First-principles data

In$_4$N$_2$PAs in I$\bar{4}$ / PBEsol (remark: without LO-TO splitting) / top zone-centre optical mode: 502 cm^-1
mercury zinc telluride (HgZn$_2$Te$_3$) in P3m1, sheared by +3.6% between the [1$\bar{1}$00] and [11$\bar{2}$0] axes / HSE06 (remark: without LO-TO splitting) / top zone-centre optical mode: 184 cm^-1
MgCoF4 in I41md / r2SCAN+U (remark: without LO-TO splitting) / top zone-centre optical mode: 523 cm^-1
strontium aluminum molybdenum oxide (Sr$_4$Al$_6$MoO$_{16}$) in I$\bar{4}$m2 / r2SCAN (remark: has imaginary modes; without LO-TO splitting) / top zone-centre optical mode: 984 cm^-1
C14 Laves phase ErTc$_2$ / r2SCAN (remark: has imaginary modes; without LO-TO splitting) / top zone-centre optical mode: 265 cm^-1
Ga$_2$Al$_3$PSb$_4$ in R3m / MACE-MPA-0 (machine-learned potential) (remark: without LO-TO splitting) / top zone-centre optical mode: 386 cm^-1
In$_2$Ga$_2$NSb$_3$ in P3m1, sheared by +2.4% between the [11$\bar{2}$0] and [0001] axes / PBEsol (remark: without LO-TO splitting) / top zone-centre optical mode: 500 cm^-1
indium aluminum antimonide (In$_2$AlSb$_3$) in Imm2 / PBEsol (remark: without LO-TO splitting) / top zone-centre optical mode: 299 cm^-1
SrCaMgAsSb in Cmc2$_1$ / r2SCAN (remark: without LO-TO splitting) / top zone-centre optical mode: 272 cm^-1
NaCdI3 in R-3 / r2SCAN (remark: without LO-TO splitting) / top zone-centre optical mode: 140 cm^-1
Sr3La2CoFe4O15 in R-3m / r2SCAN+U (remark: has imaginary modes; without LO-TO splitting) / top zone-centre optical mode: 629 cm^-1
SrAl2P2 in P63/mmc / PET-OMAD-S+D3(BJ) (machine-learned potential) (remark: without LO-TO splitting) / top zone-centre optical mode: 427 cm^-1
vanadium telluride (V$_3$Te$_2$) in I4/mmm / r2SCAN+rVV10 (remark: without LO-TO splitting) / top zone-centre optical mode: 345 cm^-1
hafnium cobalt phosphide (HfCoP) in Pnma / r2SCAN (remark: without LO-TO splitting) / top zone-centre optical mode: 403 cm^-1
BiCuSeO in P4/nmm, -1.5% biaxial strain in the (001) plane / PBEsol (remark: without LO-TO splitting) / top zone-centre optical mode: 436 cm^-1
Sb2SSeTe in P21/m / LDA (remark: without LO-TO splitting) / top zone-centre optical mode: 248 cm^-1
BaPdAgGa in R3m / SevenNet-0 (machine-learned potential) (remark: without LO-TO splitting) / top zone-centre optical mode: 155 cm^-1
La$_2$TiZnAs$_2$O$_2$ in P$\bar{4}$m2 / SevenNet-l3i5 (machine-learned potential) (remark: without LO-TO splitting) / top zone-centre optical mode: 398 cm^-1
strontium silver zinc arsenide (Sr$_3$Ag$_2$Zn$_2$As$_4$) in P$\bar{3}$m1 / PET-MAD-S 1.6 (machine-learned potential) (remark: without LO-TO splitting) / top zone-centre optical mode: 204 cm^-1
bismuth aluminum telluride (BiAlTe$_3$) in P2$_1$/m / PBEsol (remark: without LO-TO splitting) / top zone-centre optical mode: 293 cm^-1
barium indium oxide (Ba$_3$In$_2$O$_6$) in I4/mmm / r2SCAN (remark: without LO-TO splitting) / top zone-centre optical mode: 567 cm^-1
Au$_2$Al$_2$S$_3$Se in C2 / r2SCAN (remark: without LO-TO splitting) / top zone-centre optical mode: 418 cm^-1
Ag4Ge2S2Te3Se in P1 / r2SCAN (remark: without LO-TO splitting) / top zone-centre optical mode: 318 cm^-1
CsLiPdF6 in P312 / r2SCAN (remark: without LO-TO splitting) / top zone-centre optical mode: 606 cm^-1
Mn2OSe in I-42d, on the lattice of Zn2OSe / PET-OMat-S (machine-learned potential) (remark: without LO-TO splitting) / top zone-centre optical mode: 520 cm^-1
Sn$_4$S$_2$Se$_5$Te in P3m1 / r2SCAN+rVV10 (remark: without LO-TO splitting) / top zone-centre optical mode: 313 cm^-1
lead cadmium selenide (Pb$_6$CdSe$_7$) in I4/mmm / HSE06 (remark: without LO-TO splitting) / top zone-centre optical mode: 183 cm^-1
1T-NbTe$_2$, -1.5% axial strain in the [1$\bar{1}$00] direction / BEEF-vdW (remark: without LO-TO splitting) / top zone-centre optical mode: 256 cm^-1; vs lab value: unstrained NbTe2 (monoclinic distorted 1T, C2/m): highest zone-centre phonon 254.1 cm⁻¹ (Raman spectroscopy)
samarium ruthenium silicide (SmRuSi) in P4/nmm / r2SCAN (remark: without LO-TO splitting) / top zone-centre optical mode: 348 cm^-1
Zr$_4$InGeN$_2$ in P$\bar{6}$m2 / HSE06 (remark: without LO-TO splitting) / top zone-centre optical mode: 523 cm^-1
hafnium nitride (Hf$_2$N) in P$\bar{3}$m1 / r2SCAN (remark: without LO-TO splitting) / top zone-centre optical mode: 501 cm^-1
Sr2FeTaO6 in Fm-3m / PBEsol (remark: not the ground state; without LO-TO splitting) / top zone-centre optical mode: 819 cm^-1